Simulation summary

Crystal	Space group	Case	measured	Method	Remark	Result
AlBP2	P3m1, trigonal	-1.5% uniaxial deformation along [1-100]	-	GGA-PBEsol	-	shear modulus (Hill average) 72.97 GPa; Young's modulus (Hill average) 179.9 GPa; energy relative to the unstrained cell 2.111 meV/atom; uniaxial stress, positive in tension -2.853 GPa; Poisson's ratio (Hill average) 0.233; longitudinal speed of sound in a polycrystal 8.883 km/s
SrMnFeO4	Cc, monoclinic	-	-	r2SCAN meta-GGA	-	density 4.31 g/cm³; energy above competing phases 110 meV/atom; cohesive energy 5.20 eV/atom
Sc2SF2	P-3m1	-	-	GGA-PBEsol	-	volume 13.7 Å³ per atom
Cd2MgZnTe4	I-4	-	-	GGA-PBE	-	electron effective mass 0.09 electron masses
Ba2GaAs2I	P-4m2, tetragonal	-	-	r2SCAN meta-GGA	-	magnetic moment 0.00 μB per atom
NiAs-type IrSn	-	-1.6% isotropic strain within the (0001) plane	-	GGA-PBEsol	-	resistivity times mean free path, ρλ (in the basal plane) 9.624 10⁻¹⁶ Ω m²; resistivity times mean free path, ρλ (along c) 14.60 10⁻¹⁶ Ω m²; energy relative to the unstrained cell 7.899 meV/atom; mean in-plane stress, positive in tension -4.187 GPa
Hg3PbF8	Pm-3m, cubic	-	-	GGA-PBEsol	-	hole mass (harmonic mean over directions) 2.482 m_e; shear modulus (Hill average) 15.92 GPa; Young's modulus (Hill average) 45.27 GPa; highest zone-centre vibration of the computed cell 350.2 cm⁻¹; longitudinal speed of sound in a polycrystal 3.614 km/s
PbPd2O2	C2/c	no spin	-	r2SCAN meta-GGA	-	shear modulus 27 GPa; Young's modulus 72 GPa
SbTeCl	P63mc	-	-	r2SCAN+rVV10	-	density 5.05 g/cm³; energy above competing phases 4 meV/atom; cohesive energy 2.76 eV/atom
RbN3	P4/mmm, tetragonal	-	-	PET-MAD-S 1.6 (machine-learned potential)	-	lowest optical phonon at the zone centre (negative if imaginary) 102.6 cm⁻¹
NiAs-type ScTe	P63/mmc, hexagonal	-	-	r2SCAN meta-GGA	-	lowest optical phonon at the zone centre (negative if imaginary) 119.4 cm⁻¹
body-centered cubic Nb	-	+1.5% isotropic strain within the (001) plane	unstrained Nb (Im-3m): band gap 0 eV (a metal, no gap)	LAK	-	calculated band gap 0.00 eV
KCrSnSe4	Pm, monoclinic	-	-	r2SCAN+rVV10	-	largest atomic moment 2.91 μB; magnetisation 0.00 T; lead of parallel spins over the best other order -21 meV per magnetic atom
antiperovskite Na3OCl	-	+1% isotropic strain within the (001) plane	-	GGA-PBEsol	-	calculated smallest direct gap 2.023 eV
Sr2SnTe3	Pmn21, orthorhombic	-	-	HSE06 hybrid DFT	-	calculated band gap 1.17 eV
NaMgAs	P4/nmm, tetragonal	-	volume 23.26 Å³/atom (diffraction)	r2SCAN+rVV10	-	volume 22.6 Å³ per atom
Os4Pt4In2P	P4/mmm, tetragonal	-	-	r2SCAN meta-GGA	-	shear modulus 95 GPa; Young's modulus 253 GPa
Zn2SSe	P-6m2, hexagonal	-	-	rSCAN	-	calculated band gap 0.25 eV
Sr2Mg	I4/mmm	-	-	anisotropic Eliashberg theory in PBEsol	-	superconducting temperature by anisotropic Eliashberg theory 0.0 K
Rb2PdAu2(CN)4	P-1, triclinic	-	-	r2SCANh	-	formation energy -0.01 eV per atom
CrReO3F3	P1	-	-	r2SCAN+U	-	calculated least direct gap 0.47 eV
YCoNi4	P6/mmm, hexagonal	temperature: 300	-	PET-OMat, anharmonic (SCPH), on a structure that the potential relaxed and DFT didn't	-	lowest static frequency in the superlattice at 300 K by SCPH in a learned potential 58 cm⁻¹; static frequency of the softest mode that doubles the cell at 300 K by SCPH in a learned potential 59 cm⁻¹; anharmonicity σ, with zero-point motion, at 300 K by SCPH in a learned potential 0.19; vibrational free energy at 300 K by SCPH in a learned potential -15.0 meV per atom; temperature from which it is stable by SCPH in a learned potential 0.0 K
HfTaTi2N4	I-4m2, tetragonal	-	-	DFT-LDA	-	density of states within about 0.2 eV of the Fermi level 0.412 states/eV per atom
Cd3HgS2Se2	Pmm2, orthorhombic	-	-	B3LYP	-	calculated smallest direct gap 1.529 eV
BaZn2Si2	I4/mmm, tetragonal	-	-	GGA-PBEsol	-	density of states within about 0.2 eV of the Fermi level 0.185 states/eV per atom; shear modulus (Hill average) 52.21 GPa; Young's modulus (Hill average) 125.8 GPa; elastic constant C11 128.1 GPa; elastic constant C12 34.60 GPa; elastic constant C13 47.19 GPa
KTiO2	R-3m	double counting: following, kelvin: 600	-	PBEsol+DMFT at 600 K	-	magnetic ions' share of the states at the poorer edge of the gap by DMFT, taken as 0 if there is no gap or a wide band sets it 0.0 %
MnBrCl	P212121	-	-	a study of an altermagnet's splitting in HSE06 (with r2SCAN+U+rVV10's k-mesh correction)	from a coarse k-mesh	mean altermagnetic splitting in HSE06 0.057 eV
TiNb2Br6	P1	-	-	r2SCAN+D4	-	density 5.05 g/cm³; energy above competing phases 32 meV/atom
Pb3La2Cl12	P-3, trigonal	spin polarization neglected	-	r2SCAN+rVV10	-	volume 26.1 Å³ per atom
CaMnGe2O6	C2/c	-	-	r2SCAN meta-GGA	-	density 4.51 g/cm³; energy above competing phases -7 meV/atom; cohesive energy 5.24 eV/atom
Li4IrO4	P2/m	-	-	r2SCAN meta-GGA	-	volume 9.4 Å³ per atom
Ca(BH4)2	Cm, monoclinic	-	Ca(BH4)2 (phase not stated): density 1.069 g/cm³	r2SCAN meta-GGA	-	density 1.06 g/cm³; energy above competing phases 25 meV/atom; cohesive energy 3.39 eV/atom